| crystal | symmetry | method | cell volume per atom [Å³/atom] | experimental value |
|---|---|---|---|---|
| rubidium calcium fluoride | Pm$\bar{3}$m | r²SCAN | 17.6 | volume = 17.56 Å³/atom (diffraction) |
| Sr$_{5}$Al$_{5}$Si$_{3}$H$_{2}$ | R3m | PBEsol | 23.3 | - |